First-principles data

orthorhombic Al4MnRh3 (Pmmm, orthorhombic) by r2SCAN -> d ln M/d ln V 1.34, bulk modulus 172 GPa
tetragonal LaPPt2Sn (P4/nmm, tetragonal), (110) face, 4.5 Å film by r2SCAN (remark: doubtful) -> DOS within ~0.2 eV of EF 0.610 states/eV per atom
monoclinic NbO2 (P2_1/c, monoclinic) by r2SCAN -> elastic tensor component C44 102 GPa, elastic tensor component C55 110 GPa, elastic tensor component C66 89.6 GPa, elastic tensor component C15 8.1 GPa, elastic tensor component C25 -44.8 GPa, elastic tensor component C35 -9.7 GPa
monoclinic AsNbP3Ta3 (Cm, monoclinic) by HSE03 -> average volume per atom 16.0 A^3/atom
TaRhP (P-62m) by r2SCAN -> reflectivity (450 nm) 45 %, reflectivity (550 nm) 53 %, reflectivity (633 nm) 50 %, reflectivity (650 nm) 50 %
B2 RhY by r2SCAN -> modulus of rigidity (G) 35 GPa, Young's modulus E 96 GPa
BaPd(IO3)4 (P1) by BEEF-vdW -> average volume per atom 18.5 A^3/atom [observed: volume = 16.60 Å³/atom (293 K, diffraction)]
monoclinic B3O6Sb (C2, monoclinic), valence-band holes by r²SCAN with spin–orbit coupling -> S (600 K, doping 1e+18 cm⁻³) 743 uV/K, S (600 K, doping 1e+19 cm⁻³) 545 uV/K, S (600 K, doping 1e+20 cm⁻³) 348 uV/K, S (600 K, doping 1e+21 cm⁻³) 162 uV/K
LaBiO2Se (P21/m), +1.5% uniaxial strain along [001] by MACE-MPA-0 (machine-learned potential) -> total energy per atom referenced to zero strain 1.375 meV atom⁻¹, uniaxial stress (tension positive) 1.365 GPa
AuAsF6 (C2/c) by r2SCAN -> 2p-projected electron count per F site in the occupied bands 5.5, VBM-referenced center of mass of the occupied F 2p partial DOS -4.70 eV
hexagonal LaRh2Sn (P6_3/mmc, hexagonal) by r2SCAN -> density of states at the Fermi energy including spin-orbit interaction 0.56 per eV per atom
AgBiZrS4 (Imma) by r²SCAN shifted to the HSE06 gap -> calculated blueshift of the absorption onset from the bandgap 0.61 eV, direct absorption onset at α = 10 μm⁻¹ 2.41 eV, absorption coefficient at 589 nm from direct transitions 3.6 per μm, ideal solar cell efficiency for a 0.5 μm thick absorber with direct absorption only 16.7 %
cubic CMgY3 (Pm-3m, cubic), +3% uniaxial strain along [110] by r2SCAN -> lowest q = 0 optical phonon frequency ν_opt (minus sign if imaginary) 81.98 cm-1
C14H32N6 (P-1) by r²SCAN+rVV10 -> bulk modulus 14 GPa
CuAs2O4 (P42/mbc) by rev-vdW-DF2 -> elastic tensor component C33 139 GPa, elastic tensor component C44 8.1 GPa, elastic tensor component C66 22.5 GPa
CsThS2F (P21/m), (010) surface, 10.4 Å film by r2SCAN -> E_vac − E_VBM 4.52 eV
trigonal Ba3Cu2Mg2P4 (P-3m1, trigonal), at 300 K by r2SCAN -> force from third-order IFCs as % of that from second-order IFCs at classical thermal displacements 20, percent of heat-carrying phonon scattering due to four-phonon processes 8, wave-like tunneling share of κL in percent 5
tetragonal AlAsIn2P2 (I-4m2, tetragonal), -0.8% biaxial strain in the (001) plane by PET-OMAD-S+D3(BJ) (machine-learned potential) (remark: without LO-TO splitting) -> highest optical phonon frequency at Γ 416 cm-1
cubic Ag3P6Si3Sn2 (I-43m, cubic) by r2SCAN -> mean Bader effective charge QB of Ag 0.09 e, mean Bader effective charge QB of Sn 0.72 e, mean Bader effective charge QB of Si 2.06 e, mean Bader effective charge QB of P -1.31 e
trigonal B2K3Nb3O12 (P31m, trigonal) by r2SCAN -> maximum polar LO phonon wavenumber 1408 cm-1
monoclinic ClNiO2Sb (P2_1/m, monoclinic) by r²SCAN+U+rVV10 -> ⟨V_Bader⟩(Ni) 9.9 Å^3, ⟨V_Bader⟩(Sb) 18.0 Å^3, ⟨V_Bader⟩(O) 12.5 Å^3, ⟨V_Bader⟩(Cl) 25.1 Å^3
LiTlHPO3 (C2), Tl vacancy, in equilibrium with the phases into which the crystal would decompose by r²SCAN+rVV10 with HSE06 band edges (remark: further charges may be stable) -> defect formation energy at the valence band maximum (q = -1) 3.52 eV, defect formation energy at the valence band maximum (q = -2) 8.46 eV, defect formation energy at the valence band maximum (q = -3) 13.69 eV
Zr2B2N (P-6m2) by r2SCAN -> calculated VBM–CBM gap 0.00 eV
IOCl (P21/c) by r²SCAN+rVV10 -> average electron effective mass 1.00 m₀